Computed values

With HISS, we obtain for B-Ta2O5 in C2/c, monoclinic (-1.5% biaxial strain in the (001) plane) a theoretical smallest direct gap of 5.860 eV. Experiment gives unstrained Ta2O5 (Amm2) a band gap of 4.0 eV (powder, diffuse reflectance).

Calculations on Ba4Au3 in C2/m, monoclinic with DFT (r2SCAN) yield a permittivity at 633 nm (ε1) of -7.7 and a permittivity at 633 nm (ε2) of 7.2.